Crystal	Space group	lab value	Method	Volume [Å³ per atom]
rock-salt RbBr	Fm-3m	volume = 40.65 Å³/atom (diffraction)	DFT-PBE	43.1
BaIn3Mg	No. 119	-	DFT-PBEsol	28.5